Cs2NaAgCl6 (I4/mmm) by HSEsol => mean atomic volume 29 Å3/atom
Al4PAs3 (I-42m, no. 121) by GFN1-xTB (tight binding) => mean atomic volume 22 Å3/atom
AgNbMoO6 (Ima2, no. 46) by r2SCAN meta-GGA => mean atomic volume 16 Å3/atom
KNa7Be4I16 (Pm, no. 6) by r2SCAN+rVV10 => mean atomic volume 36 Å3/atom
CaThAl4 (P6/mmm, no. 191) by r2SCAN meta-GGA => mean atomic volume 24 Å3/atom
white tin (Sn), +1% (001) biaxial strain by r2SCAN meta-GGA => mean atomic volume 28 Å3/atom [experimental value: unstrained Sn (I41/amd): volume = 27.06 Å³/atom (298 K, diffraction)]
zinc-blende InSb (F-43m, no. 216) by DFT-LDA => mean atomic volume 33 Å3/atom [experimental value: volume = 33.98 Å³/atom (diffraction)]
magnesite (MgCO3) (R-3c, no. 167) by r2SCAN meta-GGA => mean atomic volume 9 Å3/atom [experimental value: volume = 9.31 Å³/atom (diffraction)]
B3N2P (I-4m2), -1% biaxial strain in the (100) plane by DFT (PBEsol) => mean atomic volume 7 Å3/atom
Hf5Nb2Te4 (I4mm, no. 107) by r2SCAN+rVV10 => mean atomic volume 24 Å3/atom
SrZrTeO6 (P312, no. 149) by r2SCAN meta-GGA => mean atomic volume 15 Å3/atom
KNa2Li2Bi4 (I4mm, no. 107) by r2SCAN+rVV10 => mean atomic volume 27 Å3/atom
WMoCuAl5 (P4/mmm, no. 123) by EAM (force field) => mean atomic volume 16 Å3/atom
CaZnPH (P6_3mc, no. 186) by r2SCAN meta-GGA => mean atomic volume 17 Å3/atom
CaAg2CdCl6 (R-3, no. 148) by r2SCAN+rVV10 => mean atomic volume 24 Å3/atom
CaCd2P2 (P-3m1, no. 164) by r2SCAN+rVV10 => mean atomic volume 22 Å3/atom [experimental value: volume = 22.28 Å³/atom (diffraction)]
Sr2Si(CN2)4 (I-4, no. 82) by r2SCAN meta-GGA => mean atomic volume 14 Å3/atom
NaLaCo2O6 (I222, no. 23) by r2SCAN meta-GGA => mean atomic volume 11 Å3/atom
KTaSe3 (Pm-3m, no. 221) by PET-MAD-S 1.6 (machine-learned potential) => mean atomic volume 26 Å3/atom
ZrTiN2 (P4/mmm), 1 + 1 superlattice by MACE-MPA-0 (machine-learned potential) => mean atomic volume 11 Å3/atom
face-centered cubic Ag by DFT (PBE) => mean atomic volume 18 Å3/atom [experimental value: volume = 16.87 Å³/atom (diffraction)]
A15 V3Si (Pm-3n) by DFT-LDA => mean atomic volume 12 Å3/atom [experimental value: volume = 13.15 Å³/atom (diffraction)]
BaZnNpN3 (P2_1/m, no. 11) by r2SCAN meta-GGA => mean atomic volume 16 Å3/atom
CsAgHg3O4 (P-42_1m, no. 113) by r2SCAN meta-GGA => mean atomic volume 21 Å3/atom